r2SCAN+U gives SnGeVO6 [P42nm] (at 600 K) a lattice thermal conductivity within one 100 nm grain (a) of 5.5 W/(m K), a lattice thermal conductivity within one 100 nm grain (b) of 5.5 W/(m K) and a lattice thermal conductivity within one 100 nm grain (c) of 6.0 W/(m K).

PBE0 gives fluorite-type praseodymium dihydride a lattice constant a of 5.547 Å. In experiments on it, a = 5.491 Å (diffraction).

HSE06 predicts that Se vacancy in Cd3ZnSe4 [P-43m] has a transition level above valence band (+2/0) of 1.07 eV and a transition level below conduction band (+2/0) of 0.63 eV.

r2SCAN + SOC predicts that hole transport in InSiSe₃ [P-31m, no. 162] has a Seebeck coefficient at 300 K (doping 1e+18 per cm³) of 627 μV/K, a Seebeck coefficient at 300 K (doping 1e+19 per cm³) of 429 μV/K, a Seebeck coefficient at 300 K (doping 1e+20 per cm³) of 234 μV/K and a Seebeck coefficient at 300 K (doping 1e+21 per cm³) of 74 μV/K.